Computed values

Na2Sr2OTe2 (I4/mmm) | HSE06 | calculated bandgap: 2.7 eV
scandium copper germanide ScCuGe (P-62m) | r²SCAN+rVV10, from the optical spectrum | plasma frequency ωp of the free electrons: 1.89 eV
platinum calcium oxide PtCaO2 (R-3m) | PBEsol | density of electronic states g(E) within roughly 0.2 eV on either side of the Fermi level: 1.480 states/eV per atom | polarization-averaged intraband plasma energy: 4.235 eV | in-plane Drude plasma frequency: 4.420 eV | free-carrier plasma energy in the c direction: 3.837 eV | direction-averaged ρλ: 8.893 10⁻¹⁶ Ω m² | basal-plane ρλ: 10.34 10⁻¹⁶ Ω m²
tetragonal TiPbO3, (001) plane strained biaxially by +2.4% | optB88-vdW | atomic volume: 13 Å3/atom; vs experimental value: unstrained TiPbO3 (P4mm): volume = 12.68 Å³/atom (298 K, diffraction)
NiAcGe2Si (I4mm) | r2SCAN | resistivity ρ at 300 K: 13 uOhm cm
NbK2OBr5 (Imm2) | r²SCAN+rVV10, at 0 K, by one route | spontaneous polarisation: 15.4 μC/cm2
GaSeCl (Pnnm) | rev-vdW-DF2 | crystal density: 4.00 g/cm³ | energy relative to the most stable decomposition products: -46 meV atom⁻¹; vs experimental value: GaSeCl (phase not stated): density = 3.54 g/cm³
rubidium calcium antimonide RbCaSb (P4/nmm) | r²SCANh | atomic volume: 41 Å3/atom
zinc indium gallium sulfide ZnInGaS4 (I-4) | HSE06 | calculated bandgap: 3.0 eV
lithium barium gold sulfide LiBaAuS2 (P3m1) | r²SCAN+rVV10 | atomic volume: 23 Å3/atom
CuBr-based alloy (CuI fraction: 10%, dopant: Li, doping level: 10^17.9/cm³, growth temp.: 250 °C, anion share: 0.95) | VASP (PBEsol with hybrid band edges) | log₁₀ of the hole density in cm⁻³: 16.36 | acceptor ionisation energy: 0.229 eV | log10 of the compensating charge concentration in cm⁻³: 19.05 | supersaturation (μ − μ_sat): -0.419 eV
Sr2CuP2O8 (C2/m) | r2SCAN | maximum atomic magnetic moment μ_max: 0.68 μ_B | μ0M: 0.00 T | magnetic energy difference ΔE = E_other − EFM (lowest-energy other order): -16 meV per magnetic atom